Calculated properties

| Formula | Space group | System | Method | Remark | Result | experiment |
|---|---|---|---|---|---|---|
| Eu3O4Br | Cmcm | - | DFT (r2SCAN) | - | formation energy from the elements -2.96 eV atom⁻¹ | formation enthalpy -2500 kJ/mol (at 298 K, from vapour pressures by Knudsen effusion) |
| YCoP2 | I-4m2, tetragonal | - | DFT (PBEsol) | - | bulk modulus K 140 GPa | - |
| crystalline AlCr gate on a-HfO2, interfacial oxygen 2 nm⁻² | - | - | r2SCAN with HSE06 band edges | a learned potential made the glass; doubtful | hole injection barrier 4.261 eV | - |
| CsMgCrCl6 | P312 | - | r2SCAN+U+rVV10 | - | on-site magnetic moment m_Cr 2.75 μB | - |
| PtN2S2 | C2/m, monoclinic | H at an interstitial site, in the growth limit that most favours this defect | r2SCAN+rVV10 with HSE06 band edges | - | energy of formation for net charge +1 with the electron chemical potential at the VBM -0.03 eV; energy of formation for net charge 0 with the electron chemical potential at the VBM 1.51 eV; energy of formation for net charge -1 with the electron chemical potential at the VBM 3.52 eV | - |
| Cu2SiS3 | Imm2 | - | r2SCAN+rVV10 | - | calculated smallest direct band-gap energy E_g,dir 0.45 eV | Cu2SiS3 (Cc): band gap 2.56 eV (powder) |
| AgPS3 | C2/m | - | r2SCAN shifted to the HSE06 gap | - | calculated absorption threshold measured from the band-gap energy 0.33 eV; direct absorption edge (α = 10 μm⁻¹) 3.42 eV; absorption coefficient at 589 nm from direct transitions 0.00 per μm; η_max of an ideal 0.5 μm thick solar cell (direct transitions only) 7.9 % | - |
| Ti6IrPd | I4/mmm, tetragonal | - | DFT (r2SCAN) | - | mean atoms-in-molecules (AIM) charge on Ti 0.60 e; mean atoms-in-molecules (AIM) charge on Ir -2.08 e; mean atoms-in-molecules (AIM) charge on Pd -1.34 e | - |
| CaPd2In | P63/mmc | - | DFT (r2SCAN) | metallic, and in good metals electrons carry most of the heat | Pugh's ductility index (B/G) 2.21; longitudinal wave speed c_L 3.88 km s⁻¹; transverse sound velocity 2.06 km s⁻¹; Debye sound velocity v_D 2.30 km s⁻¹; Θ_D 250 K; minimum lattice thermal conductivity 0.59 W/m·K | - |
| LaRhZnGe2 | I-4m2, tetragonal | - | DFT (r2SCAN) | - | Zn 3d orbital occupancy per atom 9.9; occupied Zn 3d band center relative to the Fermi level -7.60 eV; Ge 4s orbital occupancy per atom 1.4; occupied Ge 4s band center relative to the Fermi level -9.00 eV; Ge 4p orbital occupancy per atom 3.1; occupied Ge 4p band center relative to the Fermi level -3.14 eV | - |
| DyCo2Ge2 | I4/mmm, tetragonal | - | DFT (r2SCAN) | - | mean atoms-in-molecules (AIM) charge on Dy 1.64 e; mean atoms-in-molecules (AIM) charge on Co -0.28 e; mean atoms-in-molecules (AIM) charge on Ge -0.53 e | - |
| Sr5Ti2N6 | C2/c | - | hybrid DFT (HSE06) | - | calculated bandgap 2.59 eV | - |
| MnPt3 | I4/mmm | - | DFT (r2SCAN) | metallic, and in good metals electrons carry most of the heat | κ_e at 300 K (Wiedemann–Franz, PBEsol) 32 W/m·K; Pugh's ductility index (B/G) 2.52; longitudinal wave speed c_L 4.39 km s⁻¹; transverse sound velocity 2.23 km s⁻¹; Debye sound velocity v_D 2.50 km s⁻¹; Θ_D 302 K; minimum lattice thermal conductivity 0.81 W/m·K | - |
| Y5Sc3 | Cmmm, orthorhombic | - | DFT (r2SCAN) | - | mean atoms-in-molecules (AIM) charge on Y 0.34 e; mean atoms-in-molecules (AIM) charge on Sc -0.57 e | - |
| AgGaP2Se6 | P-31c | P vacancy, in the growth that favours it most | r2SCAN+rVV10 with HSE06 band edges | - | energy of formation for net charge +1 with the electron chemical potential at the VBM 0.59 eV; energy of formation for net charge -1 with the electron chemical potential at the VBM 2.76 eV | - |
| La8Ge5Te | I-4, tetragonal | - | DFT (r2SCAN) | - | average QTAIM atomic volume of La 25.2 Å3; average QTAIM atomic volume of Ge 35.7 Å3; average QTAIM atomic volume of Te 39.8 Å3 | - |